Calculated properties

According to DFT-HSE06, NaCuH2 in I-42d has a calculated bandgap energy of 2.7 eV.
At the DFT-PBEsol level, wurtzite CdTe in P63mc (+1.6% biaxial strain in the (0001) plane, other dimensions held) shows a calculated bandgap energy of 0.6 eV. In the lab, CdTe (P63mc) shows a band gap of 1.47 eV (film, UV-Vis absorption).
At the DFT-HSE06 level, ZrO2 (zirconium(IV) oxide) in I4/mmm shows a calculated bandgap energy of 5.9 eV. In experiments on ZrO2 (phase not stated), the band gap is 5.8 eV.
At the GW (G0W0@PBE) level, NaCl-type strontium monotelluride (-0.8% biaxial strain parallel to (001)) shows a calculated bandgap energy of 2.7 eV. Experiment gives unstrained SrTe (Fm-3m) a smallest direct gap of 3.6 eV (optical spectroscopy).
According to DFT-PBE, the (010) surface of Zn2SSe in Pmc21 (13.7 Å film) has a calculated bandgap energy of 1.7 eV.
According to DFT-r2SCAN, tetragonal yttrium dicarbide (uniaxially strained by -2% along [001]) has a calculated bandgap energy of 0.0 eV. Experimentally, unstrained YC2 (CaC2 type (C11a), body-centred tetragonal, I4/mmm) has a band gap of 0 eV (a metal, no gap).
According to DFT-r2SCAN, TiRuIrO6 in P42nm has a calculated bandgap energy of 0.0 eV.
According to DFT-HSE06, KAl(SO4)2 (anhydrous potassium alum) in P-3 has a calculated bandgap energy of 8.1 eV.
According to evGW0, KYSe2 in R-3m has a calculated bandgap energy of 3.8 eV.
At the DFT-HSE06 level, ZrHfCl6 in P31m shows a calculated bandgap energy of 1.0 eV.
At the DFT-r2SCAN level, Cu2AsO4F in C2/c shows a calculated bandgap energy of 1.0 eV.
At the DFT-HSE06 level, Hg2Sr2Te3F2 in I-4m2 shows a calculated bandgap energy of 1.3 eV.